Computed values

La<sub>3</sub>NY (Pm-3m) | r2SCAN meta-GGA | lowest optical phonon at the zone centre (negative if imaginary) 79.44 cm⁻¹ | electron-phonon coupling constant λ 0.819 | electrons' mean free path at 300 K 2.419 nm
Cl<sub>3</sub>RbSn (Pnma) | r2SCAN+rVV10 | density 3.29 g/cm³ | energy above competing phases 33 meV/atom | cohesive energy 3.30 eV/atom
K<sub>2</sub>NbO<sub>6</sub>W (Fm-3m) | DFT (PBE) | volume 12.7 Å³ per atom
Ga<sub>3</sub>N<sub>2</sub>P (Imm2) | r2SCAN meta-GGA | formation energy -0.45 eV per atom
AlB<sub>4</sub>Ti (P6/mmm) | r2SCAN meta-GGA | density 3.84 g/cm³ | energy above competing phases 71 meV/atom | cohesive energy 6.03 eV/atom | states at Fermi level 0.28 per eV per atom
BaMg4 (I4/mmm) | r2SCAN meta-GGA | formation energy 0.03 eV per atom
HfInN<sub>4</sub>Ta (Ima2) | r2SCAN meta-GGA | density 9.58 g/cm³ | energy above competing phases -7 meV/atom | cohesive energy 6.27 eV/atom
Si-Ge defect in GaN | HSE06 with charge correction, and PBE+U band edges corrected to HSE06 | level above the valence edge 1.486 eV | luminescence energy 1.45 eV
AcRu3Si2 (P6/mmm) | r2SCAN meta-GGA | volume 17.1 Å³ per atom
orthorhombic InS (Pnnm), (001)-oriented surface, 5.9 Å film | HSE06@PBE | calculated smallest direct gap 1.749 eV [measured: bulk InS (orthorhombic, Pnnm): smallest direct gap 2.58 eV (single crystal, 10 K, optical absorption)]
B<sub>4</sub>CoW<sub>3</sub> (Pmm2) | r2SCAN meta-GGA | bulk modulus 342 GPa
B<sub>4</sub>Mn<sub>2</sub>Mo (Immm) | r2SCAN meta-GGA | root-mean-square Fermi velocity 4.62 10⁵ m/s | excess of the majority spin's squared plasma frequency over the minority's -3.7 eV²
Cl<sub>6</sub>MgNiTl<sub>2</sub> (P-3m1) | r2SCAN+rVV10 | net magnetic moment 0.00 μB per atom
LiN<sub>3</sub>Si<sub>2</sub> (Cmc2<sub>1</sub>) | r2SCAN meta-GGA | density 3.00 g/cm³ | energy above competing phases -108 meV/atom | cohesive energy 5.54 eV/atom
K2MgCdBr6 (P21/c) | r2SCAN meta-GGA | density 3.90 g/cm³ | energy above competing phases 1 meV/atom | cohesive energy 2.89 eV/atom
BO<sub>3</sub>Rh (R-3c) | HSE06 hybrid DFT | calculated band gap 3.14 eV
Os<sub>4</sub>Ta (I4/m) | r2SCAN meta-GGA | density 21.07 g/cm³ | energy above competing phases 112 meV/atom | cohesive energy 8.13 eV/atom | states at Fermi level 0.74 per eV per atom
Fe4NiP (P4/mcc) | r2SCAN meta-GGA | volume 11.7 Å³ per atom
monoclinic AlNbO<sub>4</sub>, +1% uniaxial strain along [100] | DFT (PBE) (remark: doubtful) | mean electron effective mass 1.44 electron masses
NbMoN2 (Imm2) | DFT (PBEsol) | formation energy -0.94 eV per atom
AgCl<sub>4</sub>Ga (Cmcm) | r2SCAN meta-GGA | volume 26.3 Å³ per atom
Cs2AuN3 (P4/mmm) | r2SCAN+rVV10 | formation energy -0.25 eV per atom
Ni<sub>2</sub>O<sub>4</sub>Ti (Cmmm) | r2SCAN+U | density 5.17 g/cm³ | energy above competing phases 99 meV/atom
BrCaCl (Pbca) | r2SCAN+rVV10, an upper bound | depth of the polar well 0.0 meV per atom | barrier to reversing the polarisation 0.0 meV per atom
AlIn<sub>6</sub>Sb<sub>7</sub> (R3) | SevenNet-l3i5 (machine-learned potential) | lowest optical phonon at the zone centre (negative if imaginary) 36.24 cm⁻¹
CuInTe2 (I-42d) | HSEsol | volume 29.4 Å³ per atom [measured: volume 29.33 Å³/atom (diffraction)]
lithium aluminum selenide (Pna2₁, #33) | r2SCAN meta-GGA | volume 23.3 Å³ per atom
AlO<sub>4</sub>ScZn (R3m), -3% biaxial strain in the (0001) plane, other dimensions held | DFT (PBEsol) | energy relative to the unstrained cell 27.65 meV/atom | mean in-plane stress, positive in tension -14.73 GPa
GaInO<sub>3</sub> (R-3), temperature: 300 | Boltzmann equation in PET-OMAD, on a structure that the potential relaxed and DFT didn't | mean lattice thermal conductivity at 300 K by the Boltzmann equation in a learned potential 10.44 W/(m K) | lattice thermal conductivity in its best direction at 300 K by the Boltzmann equation in a learned potential 11.16 W/(m K) | lattice thermal conductivity in its worst direction at 300 K by the Boltzmann equation in a learned potential 10.08 W/(m K) | ratio of the best direction's lattice thermal conductivity to the worst's at 300 K by the Boltzmann equation in a learned potential 1.11 | mean lattice thermal conductivity with one isotope of each element at 300 K by the Boltzmann equation in a learned potential 10.47 W/(m K) | mean width of the phonons, as a share of their frequency, at 300 K by the Boltzmann equation in a learned potential 2.2 %
KLiSe<sub>4</sub>Y<sub>2</sub> (Cmcm) | r2SCAN+rVV10 | net magnetic moment 0.00 μB per atom
Bi<sub>2</sub>O<sub>6</sub>Pb (P312) | r2SCAN+rVV10 | density 9.02 g/cm³ | cohesive energy 3.89 eV/atom
AgK<sub>2</sub>S<sub>4</sub>Ta (Fddd) | r2SCAN meta-GGA | calculated band gap 2.77 eV